First-principles data

rhombohedral MgAs$_2$Se$_4$ (space group R$\bar{3}$m)
functional: r2SCAN+rVV10
calculated band gap E$_g$: 0.9 eV

hexagonal Ti$_3$C$_2$As (space group P6$_3$/mmc), (10$\bar{1}$0) plane strained biaxially by -3%, remaining dimensions unchanged
functional: r2SCAN+D3(BJ)
calculated band gap E$_g$: 0.0 eV

trigonal In$_2$AsSe (space group P$\bar{3}$m1)
functional: HSE06+D3
calculated band gap E$_g$: 0.4 eV

orthorhombic Ca$_2$Sb$_3$ (space group Pnna)
functional: r2SCAN+rVV10
calculated band gap E$_g$: 0.0 eV

orthorhombic Sr$_2$BeP$_2$ (space group Cmc2$_1$)
functional: hybrid DFT (HSE06)
calculated band gap E$_g$: 0.3 eV

monoclinic CrPO$_2$ (space group P2/c)
functional: hybrid DFT (HSE06)
calculated band gap E$_g$: 0.0 eV

monoclinic RuSb$_3$O$_7$ (space group C2)
functional: hybrid DFT (HSE06)
calculated band gap E$_g$: 0.6 eV

Rb3AuC4N4 (space group R3c)
functional: hybrid DFT (HSE06)
calculated band gap E$_g$: 5.7 eV

(1 0 1) tetragonal Y$_5$CuGa$_4$ surface (space group P4/mmm), 3.4 Å thick layer
functional: HISS
calculated band gap E$_g$: 0.0 eV

rhombohedral ordered Hg$_{0.5}$Zn$_{0.5}$O (space group R$\bar{3}$m), (10$\bar{1}$0) plane strained biaxially by -2.4%, remaining dimensions unchanged
functional: SCAN
calculated band gap E$_g$: 1.3 eV

Mg2VO4 (space group C2/m)
functional: hybrid DFT (HSE06)
calculated band gap E$_g$: 3.2 eV

monoclinic silver dimolybdate
functional: DFT (r2SCAN)
calculated band gap E$_g$: 2.1 eV
measured: Ag2Mo2O7 (P-1): band gap = 2.63 eV (diffuse reflectance)

rhombohedral ordered LiMg$_{0.5}$Zn$_{0.5}$N (space group R3m)
functional: hybrid DFT (HSE06)
calculated band gap E$_g$: 2.6 eV

tetragonal ordered PbS$_{0.25}$Se$_{0.5}$Te$_{0.25}$ (space group I$\bar{4}$2m)
functional: rSCAN
calculated band gap E$_g$: 0.7 eV

ZnO (space group F-43m)
functional: hybrid DFT (HSE06)
calculated band gap E$_g$: 2.4 eV
measured: band gap = 3.27 eV (zinc blende)

Th5C4 (space group R-3m)
functional: DFT (r2SCAN)
calculated band gap E$_g$: 0.0 eV